DFT results

Calculations on C7H5FN2S [P21/c, no. 14] with r²SCAN+rVV10 shifted to the HSE06 gap yield an E_onset (direct absorption, α = 1/μm) of 4.28 eV, a calculated absorption threshold measured from the band-gap energy of 0.03 eV, an E_onset (direct absorption, α = 10/μm) of 4.28 eV, an α at 589 nm (direct transitions only) of 0.00 per μm and a η_max of an ideal 0.5 μm thick solar cell (direct transitions only) of 0.0 %.
Calculations on Co2Fe2Y [I4/mmm, no. 139] with r2SCAN yield a bare intraband plasma frequency ħω_p of 4.25 eV, a smallest principal Drude plasma energy ħω_p of 4.14 eV, an energy of the lowest plasmon mode of 12.90 eV, an absorptance averaged over the solar spectrum in the opaque limit of 42 %, a daylight transmission at 10 nm thickness of 20 % and an energy width ΔE of the hyperbolic window of 0.00 eV.
Calculations on 6R-PbI2 [R-3m] (at 300 K) with r²SCAN+rVV10 yield a median group velocity of heat-carrying phonons along the direction of highest thermal conductivity of 0.86 km s⁻¹ and a median relaxation time τ of the heat carriers in the direction of maximum thermal conductivity of 11 ps.
Calculations on ordered Mg0.5Cd0.5S [P1, no. 1] with r2SCAN yield an E_above_hull of 84 meV/atom, an E_coh of 3.33 eV per atom and a mass per unit volume of 3.60 g/cc.
Calculations on negative charge carriers (e⁻) in Ag3CsSe2 [C2/m, no. 12] with r²SCAN + SOC (remark: The undoped crystal's own electrons and holes change the coefficient by 10 μV/K or more up to 10¹⁸ per cm³ at 600 K and up to 10¹⁹ at 900 K, and the second set's often at heavier doping and lower temperature too. Those values hang on the gap, and on giving electrons and holes the same relaxation time. r2SCAN usually makes a gap too narrow. HSE06 gives these bands a gap of 0.94 eV) yield a (PF/τ)_max (300 K) of 1.7 ×10¹⁰ W/(m K² s).
With r²SCAN+U, we obtain for Ni2Se3O8 [C2/c] a ∂E_g/∂p of 3.3 meV/GPa, a calculated band gap volume deformation potential of -0.16 eV, a calculated slope of the minimum direct gap vs. ln(V/V_0) of -0.16 eV, a logarithmic derivative of the magnetic moment with respect to volume of 0.02 and a modulus of hydrostatic compression of 48.7 GPa.
Calculations on wolframite-type GaO4Ta (-2% (010) biaxial strain) with HSE06 yield a lattice parameter along the a axis of 4.504 Å, a b of 5.683 Å, a length of lattice vector c of 4.864 Å, a mass per unit volume of 8.394 g/cc, an average nearest-neighbor distance of 1.914 Å and a distance from oxygen to the closest atom in its first coordination shell of 1.888 Å. In the lab, GaO4Ta (P2/c) shows a = 4.594, b = 5.572, c = 4.968 Å (powder XRD, on the paper's own axes).
With HSE06, we obtain for ordered MoAs0.25P1.75 [P1, no. 1] (remark: doubtful: it includes the strain energy of another functional's geometry) a ΔE_f of -0.6 eV per atom.
With r2SCAN, we obtain for KMg6AlGe3O13(OH)F [P-1] a modulus of rigidity (G) of 39 GPa and a Young's modulus of elasticity of 98 GPa.
Calculations on MgSe3Zn2 (010) [Cc, no. 9] with r²SCAN+rVV10 yield a surface energy per unit area of 0.6 J/m2.
Calculations on AgBiBr6Fr2 [Fm-3m, no. 225] with r²SCAN+D3(BJ)-ATM yield a conduction-band effective mass of 0.29 m0.
Calculations on Zn2VO4 [Imma] with r²SCAN+U yield a one-dimensional rms displacement of Zn atoms at 298 K of 0.081 Å, a one-dimensional rms displacement of V atoms at 298 K of 0.069 Å and a one-dimensional rms displacement of O atoms at 298 K of 0.075 Å.
With r2SCAN, we obtain for AlCHf2 [R-3m, no. 166] a mean Bader effective charge Q_B of Hf of 1.59 e, a mean Bader effective charge Q_B of Al of -0.94 e and a mean Bader effective charge Q_B of C of -2.23 e.
With r2SCAN, we obtain for IrLaO5 [P-1, no. 2] an O 2p PDOS per atom integrated over occupied states of 4.7 and an occupied O 2p band centre relative to E_F of -2.98 eV.
With r2SCAN, we obtain for MgSc2Y [P4/mmm, no. 123] an intensity reflection coefficient at 450 nm of 52 %, an intensity reflection coefficient at 550 nm of 56 %, an intensity reflection coefficient at 633 nm of 56 % and an intensity reflection coefficient at 650 nm of 56 %.
With r²SCAN+U, we obtain for Al2GeNiO6 [R3, no. 146] (at 300 kelvin) a cutoff frequency for 50% of the phonon heat transport in 100 nm grains of 133 cm⁻¹ and a cutoff frequency for 90% of the phonon heat transport in 100 nm grains of 297 cm⁻¹.
With r2SCAN, we obtain for CaLaIr [Pnma] a La–Ir nearest-neighbor distance of 2.80 Å and a Ca–Ir nearest-neighbor distance of 3.18 Å.
Calculations on the point defect V_Cu× in spinel Cu2GeO4 (Cu-rich conditions) with r2SCAN yield an E_form of 3.2 eV.
With r2SCAN, we obtain for Sr2Zn3Ge [Fmmm] a principal EFG component V_zz at the Ge site of -1.35 ×10²¹ V/m², an EFG asymmetry parameter η at the Ge site of 0.02, an unsigned quadrupole coupling constant (QCC) of Ge of 6.42 MHz and a highest-frequency Ge NQR line of 1.07 MHz.
Calculations on IrGe(101) [Pnma] covered by ScSi(010) [Cmcm] with r²SCAN+rVV10 yield a work of separation W_sep of 3.20 J/m2, a shortest nearest-neighbor distance across the interface of 2.37 Å and a work function difference (ScSi minus IrGe) of -2.29 eV.
With r²SCAN+rVV10, we obtain for GdHg30LiS24Se8 [Cm, no. 8] a mean atomic volume of 26 A^3/atom.
Calculations on Cl9PRe [P-1, no. 2] with r²SCAN+rVV10 yield an average on-site IFC (Re) of 326 N/m, an average on-site IFC (P) of 498 N/m and an average on-site IFC (Cl) of 120 N/m.
Calculations on C on N's site in SiN2 [Pa-3] (in equilibrium with the phases into which the crystal would decompose) with r²SCAN with HSE06 band edges yield an E_form at the VBM (q = 0) of 3.14 eV and an E_form at the VBM (q = -1) of 4.45 eV.
With r2SCAN, we obtain for AgMo6S8 Chevrel phase (11-20) (terminated by S over MoS) a surface energy per unit area of 0.6 J/m2.